Task: estimate the r2SCAN meta-GGA result for Cu2(PO4)F in C2/c.
Answer: magnetization M 0.00 μ_B/atom

Task: estimate the r2SCAN meta-GGA result for melilite-type Sr2ZnGe2OS6.
Answer: maximum longitudinal piezoelectric modulus e 0.17 C/m², longitudinal d_max 3.8 pC/N, maximum shear piezoelectric response d_shear 7.6 pC/N, absolute value of the hydrostatic piezoelectric charge coefficient 0.0 pC/N, highest longitudinal piezoelectric coefficient g 49.3 mV m/N and maximum thickness-mode electromechanical coupling coefficient k_t² 0.5 %

Q: What does DFT-LDA give for La2SbSe in P4/mmm, no. 123?
A: The mean atomic volume is 30.1 Å3/atom.

Task: estimate the HSE06+D3(BJ) result for 4H-SnS2.
Answer: calculated largest energy gap near the Fermi level 2.017 eV and calculated HOMO-LUMO gap 2.017 eV
In the lab, SnS2 (P63mc) shows a band gap of 2.22 eV (4-layer polytype, optical absorption).

Q: What does HSE06 with spin–orbit coupling give for Hg0.4375Cd0.1875Mg0.375Se0.9375Te0.0625/InGaSb (12.5% In) (substrate: GaSb(110))?
A: The band offset VBM(Hg0.4375Cd0.1875Mg0.375Se0.9375Te0.0625) − VBM(In0.125Ga0.875Sb) is -1.348 eV, the calculated Eg(Hg0.4375Cd0.1875Mg0.375Se0.9375Te0.0625) is 1.149 eV and the calculated Eg(In0.125Ga0.875Sb) is 0.470 eV.

Task: estimate the r²SCAN+U result for La2CoFeO6 in Fm-3m.
Answer: average QTAIM atomic volume of La 17.3 Å³, average QTAIM atomic volume of Co 6.7 Å³, average QTAIM atomic volume of Fe 6.7 Å³ and average QTAIM atomic volume of O 11.0 Å³

Task: estimate the r²SCAN with spin–orbit coupling result for LiSrB3S6 in Cc, no. 9.
Answer: hole-band spin splitting 2 meV and conduction-band spin splitting 1 meV

Q: What does PET-OMat-S (machine-learned potential) give for HfNi2Zn in P4/mmm?
A: The bulk elastic modulus is 138 GPa.

Q: What does HSE06 hybrid DFT give for Ba2FeUO6 in Fm-3m, no. 225?
A: The ε∞ is 4.63, the refractive index (RI) is 2.15, the birefringence δ is 0.000, the sub-bandgap reflectance is 0.133 and the high-frequency polarizability α∞ is 19.2 Å³ per formula unit.

Task: estimate the r²SCAN+rVV10 result for K2PaTe3 in C2/m, no. 12.
Answer: barycentre of the filled part of the Te 5s band referenced to the valence band edge Ev -10.59 eV, Te 5p orbital occupancy per atom 4.7 and barycentre of the filled part of the Te 5p band referenced to the valence band edge Ev -2.16 eV

Q: What does DD-RSH-CAM give for silicon-site tantalum (Ta_Si) in 4H-SiC (Wyckoff site 2a, x = 0, y = 0, z = 0) (remark: further charges may be stable)?
A: The charge-state transition level (+/0) referenced to the VBM is 2.61 eV, the charge-state transition level (+/0) under the CBM is 0.75 eV, the charge-state transition level (0/-) referenced to the VBM is 3.28 eV and the charge-state transition level (0/-) under the CBM is 0.08 eV.

Q: What does r2SCAN meta-GGA give for SrPd6Si6 in Ibam, no. 72?
A: The average QTAIM atomic volume of Sr is 17.0 Å³, the average QTAIM atomic volume of Pd is 17.9 Å³ and the average QTAIM atomic volume of Si is 13.2 Å³.

Q: What does MACE-MPA-0 (machine-learned potential) give for Al3P2Sb in Immm, no. 71?
A: The mean atomic volume is 18.7 Å3/atom.

Task: estimate the r²SCAN+rVV10 with HSE06 band edges result for Mo(110)/monolayer SnSe2 (remark: the sheet didn't stay whole; this method failed a lab check: a barrier's change between two contacts, against spectra).
Answer: φBn 0.494 eV and φBp 0.941 eV

Q: What does GW (G0W0@r²SCAN) give for MgIn4As4Se in R3m, no. 160?
A: The calculated direct gap Eg,dir is 0.522 eV.

Q: What does DFT (PBEsol) give for InGa4P2Sb3 in R3m, no. 160 (at p = 2 GPa)?
A: The lowest zone-centre optic mode frequency (negative when imaginary) is 31.80 1/cm.

Task: estimate the DFT (PBEsol) result for Ag2CuPS4 (100) in I-4, no. 82 (5.5 Å slab).
Answer: surface ionization potential 5.46 eV

Task: estimate the r²SCAN+U result for MnScO3 in P6_3cm, no. 185.
Answer: Nv at room temperature 2.5e+20 cm^-3, VB1–VB2 splitting in the spin channel of the VBM 0.00 eV and depth of the opposite-spin valence-band top below the VBM 0.52 eV

Q: What does r2SCAN meta-GGA give for Si7Ge2Sn5 in R3m, no. 160 (at p = 3 GPa)?
A: The lattice parameter a is 4.103 Å, the c-axis lattice parameter is 70.43 Å, the ρ is 4.538 g/cm³, the nearest-neighbor distance averaged over all atoms is 2.447 Å, the shortest Si–neighbor distance in the first coordination shell is 2.318 Å and the first-shell Si bond distance (max.) is 2.561 Å.

Task: estimate the rMS-RPBEl result for Cu3Au-type HfIr3.
Answer: mean atomic volume 15.1 Å3/atom
Measurements on it find a volume of 15.23 Å³/atom (diffraction).

Task: estimate the PET-MAD-S 1.6 (machine-learned potential) result for TaNbV3 in Cm.
Answer: transverse wave speed cT in a polycrystalline solid 1.797 km s⁻¹ and Debye temperature (elastic) 242.9 K

Task: estimate the HSE06+D3 result for rhombohedral CrBr3 (remark: D3 may have made this false).
Answer: magnetization M 0.75 μ_B/atom
In experiments on it, the saturation moment per atom is 0.75 μB (layered rhombohedral, magnetization).

Task: estimate the r²SCAN with HSE06 band edges result for hafnium-site yttrium (Y_Hf) in HfO2 in Pca2_1, no. 29.
Answer: number of unpaired electrons per defect of charge +1 0.00, number of unpaired electrons per defect of charge 0 1 and number of unpaired electrons per defect of charge -1 0.00

Task: estimate the r2SCAN meta-GGA result for Pd8Au2Sn in C2/m, no. 12.
Answer: average Bader charge of Pd -0.08 e, average Bader charge of Au -0.14 e and average Bader charge of Sn 0.95 e